[LDA] rhombohedral ScInS2 in #166: volume per atom = 21 Å³/atom
[r2SCAN] RuRh8 in I4/mmm: volume per atom = 14 Å³/atom
[r2SCAN] monoclinic La2NbO4 in #8: volume per atom = 16 Å³/atom
[PET-OMAD-S (machine-learned potential)] cubic Ti6AgAu in #200, superlattice with 1/1 periodicity: volume per atom = 16 Å³/atom
[HSE06] trirutile CoTa2O6: volume per atom = 11 Å³/atom [measured: volume = 11.43 Å³/atom (diffraction)]
[HSE06] ZrSi3C4 in P-4m2: volume per atom = 12 Å³/atom
[HSE06] ScGe2 in Cmcm, -1% biaxial strain in the (001) plane: volume per atom = 18 Å³/atom
[r2SCAN+SOC] tetragonal BaScPt2Zn in #119: volume per atom = 22 Å³/atom